Within EAM (force field), the (001) surface of Co2Cu2Al [I4/mmm] (7.1 Å film) is found to have a surface energy of 1.6 J/m2.
Within r²SCAN+rVV10, amorphous Si0.88Al0.12O1.94 (remark: a learned potential made the glass; the cells have voids) is found to have a Cahill-Pohl minimum thermal conductivity at 300 K of 1.1 W/(m K), a Cahill-Pohl minimum thermal conductivity at high temperature of 1.2 W/(m K), a longitudinal speed of sound of 5.93 km/s and a transverse speed of sound of 3.63 km/s.
Within r2SCAN, hexagonal gallium sesquisulfide ((0001) plane strained biaxially by +2%) is found to have a volume of 23 Å³/atom. When unstrained Ga2S3 (Cc) is measured, the volume is 21.34 Å³/atom (294 K, diffraction).
Within r²SCAN+U+rVV10, Rb2SnVI6 [Fm-3m] is found to have an energy above hull of 82 meV/atom, a density of 4.40 g/cm³ and a formation energy with spin-orbit coupling of -0.990 eV/atom.
Within HSE06, Gd2YAg2Al [I4mm] is found to have a computed band gap of 0.0 eV.
Within r2SCAN, MnRh3Ti2 [Cmmm] is found to have a reflectance (450 nm) of 55 %, a reflectance (550 nm) of 51 %, a reflectance (633 nm) of 53 % and a reflectance (650 nm) of 53 %.
Within HSE06, Ca4N4Ti [P-1] is found to have a computed band gap of 2.5 eV.
Within r²SCAN+rVV10 shifted to the HSE06 gap, Cs2P2Pt [Cmcm] is found to have a refractive index at 589 nm (along a) of 2.84, a refractive index at 589 nm (along b) of 3.43 and a refractive index at 589 nm (along c) of 4.20.